Simulation summary

| Crystal | Space group | System | Method | Result | lab value |
|---|---|---|---|---|---|
| hexagonal zinc(II) sulfide | - | under uniaxial strain of +1% in the [0001] direction | DFT-PBEsol | lowest zone-centre optic mode frequency (negative when imaginary) 69.50 1/cm | - |
| TiRh3 | Pm-3m | - | PET-OMat-S (machine-learned potential) | lowest zone-centre optic mode frequency (negative when imaginary) 161.8 1/cm | - |
| CuRh | P-3m1 | - | DFT-PBEsol | lowest zone-centre optic mode frequency (negative when imaginary) 82.48 1/cm; ρ_ab (phonon-limited, 300 K) 10.04 μΩ·cm; ρ_ph(300 K) along c 11.00 μΩ·cm; electron-phonon mass enhancement parameter λ 0.296; electronic mean free path ℓ at room temperature 7.268 nm | - |
| white tin (elemental tin) | - | (001) plane strained biaxially by -1.6% | GFN1-xTB (tight binding) | lowest zone-centre optic mode frequency (negative when imaginary) -53.55 1/cm | - |
| GeZrO4 | P4/nbm | - | MACE-MPA-0 (machine-learned potential) | lowest zone-centre optic mode frequency (negative when imaginary) 140.8 1/cm | - |
| MgGeN2 (magnesium germanium nitride) | P3m1 | (0001) plane strained biaxially by -0.8% | DFT-PBEsol | lowest zone-centre optic mode frequency (negative when imaginary) 151.5 1/cm; direction-averaged lattice contribution to the thermal conductivity at room temperature 59.31 W/(m K); lattice thermal conductivity perpendicular to the c axis at room temperature 68.35 W/(m K); phonon thermal conductivity along the c-axis at room temperature 41.22 W/(m K); directionally averaged lattice thermal conductivity at room temperature without isotope scattering 66.99 W/(m K) | - |
| löllingite-type ruthenium diarsenide | - | - | DFT-PBEsol | lowest zone-centre optic mode frequency (negative when imaginary) 128.6 1/cm; direction-averaged lattice contribution to the thermal conductivity at room temperature 35.82 W/(m K); directionally averaged lattice thermal conductivity at room temperature without isotope scattering 38.22 W/(m K) | thermal conductivity 16 W/(m K) (polycrystal, 295 K, laser flash) |
| cristobalite-type boron arsenate | - | - | DFT-PBEsol | lowest zone-centre optic mode frequency (negative when imaginary) 205.9 1/cm; direction-averaged lattice contribution to the thermal conductivity at room temperature 37.15 W/(m K); lattice thermal conductivity perpendicular to the c axis at room temperature 39.44 W/(m K); phonon thermal conductivity along the c-axis at room temperature 32.58 W/(m K); directionally averaged lattice thermal conductivity at room temperature without isotope scattering 37.25 W/(m K) | - |
| B3 aluminium phosphide | - | (110) plane strained biaxially by +1.6%, remaining dimensions unchanged | DFT (LDA) | lowest zone-centre optic mode frequency (negative when imaginary) 424.9 1/cm | - |
| intermetallic NbRu2Al | P4/mmm | - | DFT-PBEsol | lowest zone-centre optic mode frequency (negative when imaginary) 163.1 1/cm; ρ_ab (phonon-limited, 300 K) 19.10 μΩ·cm; ρ_ph(300 K) along c 7.160 μΩ·cm; electron-phonon mass enhancement parameter λ 0.141; electronic mean free path ℓ at room temperature 26.58 nm | - |
| ordered GaP0.2As0.8 | Cm | - | GFN1-xTB (tight binding) | lowest zone-centre optic mode frequency (negative when imaginary) 57.88 1/cm | - |
| Zn2SSe | P-4m2 | +1.6% biaxial strain in the (110) plane | Stillinger-Weber (force field) | lowest zone-centre optic mode frequency (negative when imaginary) 137.9 1/cm | - |
| Sr2ZrPbO6 | P4mm | - | SevenNet-0 (machine-learned potential) | lowest zone-centre optic mode frequency (negative when imaginary) 25.72 1/cm | - |
| rock-salt ZrC | Fm-3m | +1.5% biaxial strain in the (001) plane | DFT-r2SCAN | lowest zone-centre optic mode frequency (negative when imaginary) 360.0 1/cm; ρ_ab (phonon-limited, 300 K) 21.01 μΩ·cm; ρ_ph(300 K) along c 19.42 μΩ·cm; electron-phonon mass enhancement parameter λ 0.210; electronic mean free path ℓ at room temperature 18.62 nm | unstrained ZrC (Fm-3m): resistivity 68 μΩ cm, resistivity 62 μΩ cm (293 K) |
| HfPtSi (hafnium platinum silicide) | F-43m | - | vdW-DF-cx | lowest zone-centre optic mode frequency (negative when imaginary) 185.8 1/cm | - |
| intermetallic W2RhAl5 | P4/mmm | - | DFT-r2SCAN | lowest zone-centre optic mode frequency (negative when imaginary) 87.63 1/cm | - |
| CuAu-ordered GaAlAs2 | P-4m2 | - | PET-OMat-S (machine-learned potential) | lowest zone-centre optic mode frequency (negative when imaginary) 84.23 1/cm; direction-averaged lattice contribution to the thermal conductivity at room temperature 34.60 W/(m K); lattice thermal conductivity perpendicular to the c axis at room temperature 35.75 W/(m K); phonon thermal conductivity along the c-axis at room temperature 32.28 W/(m K); directionally averaged lattice thermal conductivity at room temperature without isotope scattering 35.12 W/(m K) | Al0.5Ga0.5As (alloy, F-43m): thermal conductivity 11 W/(m K) (alloy) |
| intermetallic NiCu2Al | F-43m | - | DFT-PBEsol | lowest zone-centre optic mode frequency (negative when imaginary) 174.5 1/cm | - |
| intermetallic HfAu2Ga | Fm-3m | - | PET-OMAD-S (machine-learned potential) | lowest zone-centre optic mode frequency (negative when imaginary) 85.99 1/cm | - |
| Hf3NbO8 (hafnium niobium oxide) | P-4m2 | - | MACE-MPA-0 (machine-learned potential) | lowest zone-centre optic mode frequency (negative when imaginary) -39.93 1/cm | - |
| hcp yttrium | P63/mmc | - | DFT-PBE | lowest zone-centre optic mode frequency (negative when imaginary) 90.24 1/cm | - |
| TiV2CN2 | P-6m2 | - | SevenNet-0 (machine-learned potential) | lowest zone-centre optic mode frequency (negative when imaginary) 40.31 1/cm | - |
| intermetallic TaRu2Al | P4/mmm | - | DFT-PBEsol | lowest zone-centre optic mode frequency (negative when imaginary) 143.7 1/cm; ρ_ab (phonon-limited, 300 K) 18.13 μΩ·cm; ρ_ph(300 K) along c 6.271 μΩ·cm; electron-phonon mass enhancement parameter λ 0.092; electronic mean free path ℓ at room temperature 43.52 nm | - |
| ordered Sc0.5In0.5N | R-3m | - | DFT-PBE | lowest zone-centre optic mode frequency (negative when imaginary) 124.3 1/cm | - |